1. La3ZrO in Pm-3m, No. 221: SevenNet-l3i5 (machine-learned potential) lowest zone-centre optic mode frequency (negative when imaginary) 45.87 cm^-1
2. TiRh3 in Pm-3m: BEEF-vdW lowest zone-centre optic mode frequency (negative when imaginary) 162.6 cm^-1
3. Na2SeO4 in I-42m, on the lattice of Na2TeO4: DFT (PBEsol) lowest zone-centre optic mode frequency (negative when imaginary) 103.0 cm^-1, average ε∞ 2.077, isotropically averaged refractive index n(λ → ∞) 1.441, optical anisotropy Δn (ne − no) 0.009 [observed: unstrained Na2SeO4 (Fddd): refractive index 1.506 (powder, at 589 nm, least principal value, grain immersion)]
4. BiSCl in P3m1, No. 156: HSE06+D3(BJ) lowest zone-centre optic mode frequency (negative when imaginary) 104.1 cm^-1
5. VB2 in R-3m, No. 166, -1.6% uniaxial strain along [0001]: DFT (PBEsol) lowest zone-centre optic mode frequency (negative when imaginary) 298.7 cm^-1
6. WNi3 in Pm-3n, No. 223: DFT (PBEsol) lowest zone-centre optic mode frequency (negative when imaginary) 97.47 cm^-1
7. Tl2PBi in I-42d: DFT (PBEsol) lowest zone-centre optic mode frequency (negative when imaginary) 11.35 cm^-1
8. SnI3 in C2/m, No. 12: rVV10 lowest zone-centre optic mode frequency (negative when imaginary) 18.64 cm^-1